formula & symmetry & system & lab value & theory & remark & calculated band-gap energy [eV] \\
\hline
UAs$_2$ (uranium arsenide) & P4/nmm & - & band gap = 0 eV (a metal, no gap) & hybrid DFT (HSE06) & - & 0.0 \\
(10-10) intermetallic FeCo$_3$Pd$_2$ surface & P-3m1 & t$_{film}$ = 6.8 Å & - & HSEsol & - & 0.0 \\
Zr$_2$RuSi$_2$ (zirconium ruthenium silicide) & Immm & uniaxial strain ∥ [001]: -1% & - & hybrid DFT (HSE06) & - & 0.0 \\
Ca$_4$Bi$_{1.467}$P$_{0.533}$O & I4/mmm & random-alloy phase & - & hybrid DFT (HSE06) & - & 1.6 \\
zircon-type LuVO$_4$ & I4$_1$/amd & - & band gap = 3.8 eV (single crystal) & SCAN & - & 3.3 \\
SrBi$_2$S$_4$ (strontium bismuth sulfide) & Pnma & - & - & hybrid DFT (HSE06) & - & 2.2 \\
AgHg2ScSe4 & I-42m & on the lattice of AgHg2AlSe4 & - & CAM-B3LYP & - & 4.0 \\
Cu2ZrTe3 & C2/m & - & - & DFT (r2SCAN) & doubtful: the gap is so narrow that the bands may be crossed or inverted & 0.1 \\
Cd$_6$S$_2$SeTe$_3$ & P3m1 & uniaxial strain ∥ [0001]: +1% & - & DFT (r2SCAN) & - & 0.5 \\
C$_{10}$H$_8$I$_2$N$_2$Pt & C2/c & at 6 GPa & - & HSE03 & - & 1.9 \\
BaMn2Ge2 & I4/mmm & - & - & HISS & - & 0.0 \\
intermetallic Rh$_2$Ni$_3$ & - & (001) slab, thickness ≈ 13 Å, indexed as {110} in the underlying cubic cell, Cu substituted for the outermost Ni & - & DFT-PBEsol & - & 0.0 \\
Cs$_3$Nd$_2$BiSe$_6$ (cesium neodymium bismuth selenide) & C2/m & - & - & r2SCAN+rVV10 & 4f levels left out & 2.5 \\
TaNiGe (tantalum nickel germanide) & Pnma & - & - & DFT (r2SCAN) & - & 0.0 \\
SrRh2SiAs & I4mm & (100) surface, 6.2 Å film & - & DFT-PBEsol & - & 0.0 \\
intermetallic Ti$_5$Ru$_3$ & P4/mmm & under biaxial strain of +1.6% in the (100) plane & - & SCAN & - & 0.0 \\